First-principles data

Crystal & Space group & Theory & Mean coefficient of linear thermal expansion at T = 300 K [×10⁻⁶ K⁻¹] & Grüneisen coefficient at a temperature of 300 K & C$_{p}$ at 300 K [J/(mol K)] & 298.15 K entropy [J/(mol K)] & experiment \\
\hline
rock-salt lithium chloride (LiCl) & - & PBEsol & 41.14 & 1.863 & 49.00 & 57.28 & linear thermal expansion coefficient 44 10⁻⁶/K (rocksalt, 293 K), Grüneisen parameter 1.54 (expansion), heat capacity 48.1 J/(mol K) (300 K), standard entropy 59.3 J/(mol K) (298.15 K, evaluated compilation) \\
Ba & Im-3m & PBEsol & 18.85 & 0.715 & 26.02 & 62.54 & linear thermal expansion coefficient 18 10⁻⁶/K (350 K), Grüneisen parameter 0.9 (bcc), heat capacity 28.2 J/(mol K) (298 K), standard entropy 62.5 J/(mol K) (298.15 K) \\
potassium fluoride (KF) & Fm$\bar{3}$m & PBEsol & 32.32 & 1.579 & 49.36 & 66.36 & linear thermal expansion coefficient 31.7 10⁻⁶/K (295 K, compiled room-temperature measurements), Grüneisen parameter 1.45 (298 K, thermal expansion), heat capacity 49 J/(mol K) (300 K), standard entropy 66.6 J/(mol K) (298.15 K, evaluated compilation) \\
galena (lead sulfide) (PbS) & Fm$\bar{3}$m & LDA & 16.52 & 2.019 & 49.62 & 86.78 & linear thermal expansion coefficient 20.3 10⁻⁶/K (300 K), Grüneisen parameter 1.94 (galena), heat capacity 11.83 cal/(mol K) (298 K), standard entropy 91.2 J/(mol K) (298.15 K, evaluated compilation) \\
aluminum antimonide (AlSb) & - & PET-OMAD-S (machine-learned potential) & 2.377 & 0.274 & 45.50 & 65.32 & linear thermal expansion coefficient 4.2 10⁻⁶/K (300 K), Grüneisen parameter 0.6 (high-temperature value, thermal expansion), heat capacity 10.92 cal/(mol K) (273.15 K), standard entropy 65 J/(mol K) (zincblende, 298.15 K) \\
HfGe3O8 & Immm & PBEsol & 4.415 & 0.981 & 218.9 & 200.9 & - \\
cubic niobium carbide (NbC) & - & PET-OMAD-S (machine-learned potential) & 8.626 & 2.407 & 38.50 & 40.64 & linear thermal expansion coefficient 6.7 10⁻⁶/K (fcc), heat capacity 36.8 J/(mol K) (298 K), standard entropy 35.1 J/(mol K) (298 K) \\
Mg$_{3}$ZnTe$_{4}$ & P$\bar{4}$3m & PBEsol & 4.880 & 0.474 & 189.20 & 315.60 & - \\
B2 BeNi & - & PET-OMAD-S (machine-learned potential) & 10.73 & 1.523 & 39.70 & 36.48 & - \\
beta-mercury sulfide (HgS) & - & PBE & 6.579 & 0.684 & 47.56 & 90.38 & linear thermal expansion coefficient 7.7 10⁻⁶/K (zincblende, 300 K), heat capacity 48.8 J/(mol K) (sphalerite, 300 K), standard entropy 19.9 cal/(mol K) (metacinnabar) \\
Ba$_{2}$TeS & P4/mmm & PBEsol & 20.26 & 2.076 & 101.48 & 189.04 & - \\
rock-salt rubidium chloride (RbCl) & - & PET-OMAD-S (machine-learned potential) & 37.80 & 1.581 & 51.66 & 95.96 & linear thermal expansion coefficient 36.1 10⁻⁶/K (300 K), Grüneisen parameter 1.44, heat capacity 52.3 J/(mol K) (298.15 K), standard entropy 96 J/(mol K) (cubic, 298 K) \\